According to r²SCAN, gamma′-Ni3Al [Pm-3m, No. 221] has a 11 component of the elastic stiffness tensor in Voigt notation of 276 GPa, a 12 component of the elastic stiffness tensor in Voigt notation of 166 GPa and a 44 component of the elastic stiffness tensor in Voigt notation of 154 GPa. Measurements on it find a C11 of 227 GPa (γ'), a C12 of 147.9 GPa (single crystal, 300 K) and a C44 of 124 GPa (single crystal). At the r2SCAN+rVV10 level, Pr(NH2SO3)3·2H2O [P-1, No. 2] shows a 11 component of the elastic stiffness tensor in Voigt notation of 61.8 GPa, a 12 component of the elastic stiffness tensor in Voigt notation of 10.5 GPa, a 13 component of the elastic stiffness tensor in Voigt notation of 20.3 GPa, a 22 component of the elastic stiffness tensor in Voigt notation of 38.8 GPa, a 23 component of the elastic stiffness tensor in Voigt notation of 23.1 GPa and a 33 component of the elastic stiffness tensor in Voigt notation of 69.2 GPa. According to r2SCAN+rVV10, C25H31O2Rh [P1, No. 1] has a 11 component of the elastic stiffness tensor in Voigt notation of 23.9 GPa, a 12 component of the elastic stiffness tensor in Voigt notation of 10.4 GPa, a 13 component of the elastic stiffness tensor in Voigt notation of 3.2 GPa, a 22 component of the elastic stiffness tensor in Voigt notation of 18.3 GPa, a 23 component of the elastic stiffness tensor in Voigt notation of 10.3 GPa and a 33 component of the elastic stiffness tensor in Voigt notation of 24.4 GPa. At the r²SCAN level, Ni3PtSi4 [Pmm2, No. 25] shows a 44 component of the elastic stiffness tensor in Voigt notation of 114 GPa, a 55 component of the elastic stiffness tensor in Voigt notation of 120 GPa and a 66 component of the elastic stiffness tensor in Voigt notation of 115 GPa. At the r²SCAN level, CuMgP4O12 [C2/c, No. 15] shows a 44 component of the elastic stiffness tensor in Voigt notation of 70.8 GPa, a 55 component of the elastic stiffness tensor in Voigt notation of 44.3 GPa, a 66 component of the elastic stiffness tensor in Voigt notation of 46.8 GPa, a 15 component of the elastic stiffness tensor in Voigt notation of -0.9 GPa, a 25 component of the elastic stiffness tensor in Voigt notation of 4.7 GPa and a 35 component of the elastic stiffness tensor in Voigt notation of 9.8 GPa. According to r²SCAN, D03 Cu3Sn (remark: elastically unstable) has a 11 component of the elastic stiffness tensor in Voigt notation of 124 GPa, a 12 component of the elastic stiffness tensor in Voigt notation of 128 GPa and a 44 component of the elastic stiffness tensor in Voigt notation of 67.7 GPa. According to r2SCAN+rVV10, C8H12N2O3 [P-1, No. 2] has a 24 component of the elastic stiffness tensor in Voigt notation of 1.4 GPa, a 25 component of the elastic stiffness tensor in Voigt notation of -3.6 GPa, a 26 component of the elastic stiffness tensor in Voigt notation of 0.8 GPa, a 34 component of the elastic stiffness tensor in Voigt notation of 5.0 GPa, a 35 component of the elastic stiffness tensor in Voigt notation of -6.3 GPa and a 36 component of the elastic stiffness tensor in Voigt notation of -3.4 GPa. At the r²SCAN level, Sc3MgAl2 [P4/mmm] shows a 11 component of the elastic stiffness tensor in Voigt notation of 91.8 GPa, a 12 component of the elastic stiffness tensor in Voigt notation of 57.1 GPa, a 13 component of the elastic stiffness tensor in Voigt notation of 60.7 GPa, a 33 component of the elastic stiffness tensor in Voigt notation of 84.3 GPa, a 44 component of the elastic stiffness tensor in Voigt notation of 84.7 GPa and a 66 component of the elastic stiffness tensor in Voigt notation of 76.0 GPa.